Simulation summary

Within r2SCAN meta-GGA, NiTi₅N₃ in P4/mmm, No. 123 is found to have a mass density of 5.53 g/cm³, an atomisation energy per atom of 6.11 eV per atom and a total density of states (TDOS) at EF of 0.68 per eV per atom. In the lab, unstrained AuIn2 (Fm-3m) shows a resistivity of 6.3 μΩ cm (273 K). AuIn₂ in Fm-3m, No. 225 (+1% uniaxial strain along [001], other dimensions held) was studied in DFT (PBEsol), where its bulk resistivity at room temperature equals 8.0 micro-ohm cm. As measured, KZnSb (P63/mmc) has a volume of 31.24 Å³/atom (diffraction). Within DFT (PBEsol), KZnSb in P-6m2, No. 187 is found to have a cell volume per atom of 30.8 Å3/atom. Na₂ZnS₂ in P-4m2, No. 115 was studied in r2SCAN meta-GGA, where its total magnetic moment per atom equals 0.00 μB per atom. Mg₅In in P-62m, No. 189 was studied in revPBE (remark: doubtful), where its average DOS within approximately ±0.2 eV of the Fermi level equals 0.418 states/eV per atom. Within r2SCAN+rVV10, CsAlP₂O₇ in P2₁/c, No. 14 is found to have a calculated band gap Eg of 6.31 eV. Within r2SCAN meta-GGA, TaVH in Cm (-2% biaxial strain in the (001) plane) is found to have a calculated band gap Eg of 0.00 eV. Within r2SCAN+rVV10, for the best-conducting or the mean polarisation, KHfSeS in P2₁/m, No. 11 is found to have a ħω_p of the lowest plasmon (most conductive polarisation or polarisation average) of 1.63 eV.